First-principles data

[r²SCAN] Ba2ZnSi2O7 (No. 15): wavenumber ν̃ of the most intense IR line = 895 1/cm, maximum IR mode intensity = 1414 km/mol, total integrated IR intensity = 7133 km/mol, highest polar LO phonon frequency = 1051 1/cm
[r2SCAN+rVV10 with HSE06 band edges] Cu2HgSiTe2Se2 (C2), Se vacancy: unpaired-electron count n_unp at a net charge of 0 = 0.00, unpaired-electron count n_unp at a net charge of -1 = 1
[r2SCAN+rVV10] AgIBr4 (No. 15): density-of-states mass md* for holes = 13 mₑ, valence-band effective DOS at 300 K = 1.1e+21 per cm³, energy separation between the two highest valence bands = 0.00 eV
[r2SCAN+rVV10] Li2HgSnTe4 (No. 121): κph,a (300 K, r2SCAN BTE) = 1.63 W/m·K, lattice thermal conductivity along the b axis at 300 K (BTE, r2SCAN) = 1.63 W/m·K, κL,c(300 K) from DFT (r2SCAN) + phonon BTE = 0.98 W/m·K, phonon mean-free-path at a normalised accumulated thermal conductivity of 0.5 at 300 K (Peierls–Boltzmann equation, r²SCAN) = 36.6 nm, isotropic average of the lattice thermal conductivity tensor at 300 K without isotopic disorder (phonon Boltzmann equation, r2SCAN meta-GGA) = 1.43 W/m·K, four-phonon (4ph) share of scattering among the phonons responsible for heat transport at 300 K from the Peierls–Boltzmann equation in r2SCAN = 28.8 %
[r2SCAN+rVV10] tetragonal CsAuI3 perovskite: mean vibrational wavenumber of the Cs sublattice = 38 1/cm, mean vibrational wavenumber of the Au sublattice = 86 1/cm, mean vibrational wavenumber of the I sublattice = 72 1/cm
[r2SCAN+rVV10] PbGa2Br4 (No. 65): E_f = -0.69 eV/atom
[PBE0] NaLiAu2F8 (No. 12), (001) plane strained biaxially by +3.6%, remaining dimensions unchanged: lowest optical phonon frequency at Γ (imaginary shown as negative) = -110.8 1/cm
[r2SCAN+D3(BJ)] PtSn2Se6 (No. 148): elastic tensor component C13 = 16.01 GPa, elastic tensor component C33 = 25.44 GPa, elastic tensor component C44 = 10.10 GPa, Poisson's ratio (Hill) = 0.239
[r²SCAN] Ca3Rh(CN)3 (No. 176): F_vib(50 K) = 80 meV per atom, F_vib(100 K) = 78 meV per atom, F_vib(200 K) = 67 meV per atom, F_vib(298 K) = 48 meV per atom, F_vib(600 K) = -46 meV per atom, F_vib(1000 K) = -223 meV per atom
[r²SCAN] Pb5S3Se2 (R-3m): lowest optical phonon frequency at Γ (imaginary shown as negative) = 23.72 1/cm
[r2SCAN+rVV10] BaLaNiSe3 (Cmcm): density of states effective mass for electrons = 2.2 mₑ, conduction band effective density of states Nc at 300 K = 8e+19 per cm³, energy offset of the next same-spin conduction band = 0.00 eV, effective hole mass = 1.8 mₑ, density-of-states mass md* for holes = 1.8 mₑ, valence-band effective DOS at 300 K = 6.1e+19 per cm³
[OFR2] MgTaPtAu (No. 99), superlattice with a 1 + 1 repeat: average volume per atom = 16.3 A^3/atom
[r²SCAN] NaEuIrH6 (No. 216): net magnetic moment μ = 0.78 μB/atom
[HSE] Ta3Cr (P4/mmm), (110) surface, 4.5 Å film (remark: doubtful): DOS near EF (about ±0.2 eV) = 1.089 states/eV per atom
[r²SCAN] SnSbO2Br (No. 63): energy separation between the two highest valence bands = 0.00 eV
[PET-OMat-S (machine-learned potential)] PtPdTl (No. 12): lowest optical phonon frequency at Γ (imaginary shown as negative) = 57.13 1/cm
[r2SCANh] Zr3TiMo8O32 (No. 5): average volume per atom = 12.7 A^3/atom
[r2SCAN+rVV10 with HSE06 band edges] LaYTe3 (Cmcm), I on Te's site, site 4c at 0 0.91 0.25: transition level ε(+/0) measured from the VBM = 0.55 eV, transition level ε(+/0) measured down from the CBM = 0.02 eV
[r²SCAN] Ti2CoNi2Ga (No. 164): B0 = 172 GPa
[r²SCAN] Ir2InB (No. 44): computed VBM–CBM gap = 0.00 eV
[optB88-vdW] calcite-type NiCO3: spin moment per Ni atom = 1.54 μ_B; vs lab value: ordered moment = 1.9 μB (for Ni, at 4.5 K, by neutron diffraction, on a powder)
[r²SCAN] Hf2MnZn6 (P-3m1): abs(CQ) for Mn = 11.7 MHz, highest zero-field quadrupole resonance frequency of the Mn nuclei = 3.48 MHz, Vzz at the Zn nucleus = 2.09 ×10²¹ V/m², (Vxx − Vyy)/Vzz at the Zn site = 0.20, abs(CQ) for Zn = 6.17 MHz, highest zero-field quadrupole resonance frequency of the Zn nuclei = 1.84 MHz
[r²SCAN] Y2CoGe4 (Amm2), (111) surface, no spin: surface energy σ = 1.24 J/m²
[r2SCAN+rVV10] Cs2U2S5 (Cmce): electron mass parallel to the b-axis = 6.4 mₑ, effective electron mass in the c direction = 6.5 mₑ
[r2SCAN+rVV10] C8H8BrNOTe (No. 15): N 2p orbital occupancy per atom = 2.9, centroid of the occupied N 2p PDOS (E_VBM = 0) = -4.54 eV, Te 5s orbital occupancy per atom = 1.8, centroid of the occupied Te 5s PDOS (E_VBM = 0) = -10.17 eV, Te 5p orbital occupancy per atom = 3.2, centroid of the occupied Te 5p PDOS (E_VBM = 0) = -2.37 eV
[LDA] Ni2Al (No. 36): E_f = -0.37 eV/atom
[r²SCAN] Ti5NbC3 (No. 157): E_f = -0.73 eV/atom
[r²SCAN] CsBe2(BO3)F2 (No. 155), evaluated at temperature T = 300 K: 50% quantile of the κL-weighted phonon frequency distribution = 264 1/cm, 90% quantile of the κL-weighted phonon frequency distribution = 571 1/cm
[r2SCAN+rVV10] AgScTe2 (P-421m): K/G = 2.22, vl = 3.69 km s⁻¹, transverse sound velocity = 1.96 km s⁻¹, mean sound velocity vm = 2.19 km s⁻¹, characteristic Debye temperature Θ = 219 K, theoretical minimum κL = 0.48 W/m·K
[r²SCAN] K3NS2O6·H2O (No. 2): K/G = 2.10, vl = 4.28 km s⁻¹, transverse sound velocity = 2.31 km s⁻¹, mean sound velocity vm = 2.58 km s⁻¹, characteristic Debye temperature Θ = 319 K, theoretical minimum κL = 0.86 W/m·K
[r²SCAN] Zr5InBi3 (No. 193): avg. Bader vol. (Zr) = 17.9 Å^3, avg. Bader vol. (In) = 24.7 Å^3, avg. Bader vol. (Bi) = 31.3 Å^3
[r2SCAN with HSE06 band edges] Sm2O2(CN2) (No. 164), Zr at the Sm position (ZrSm) (remark: 4f levels left out): transition level ε(+/0) measured from the VBM = 4.16 eV, transition level ε(+/0) measured down from the CBM = 0.89 eV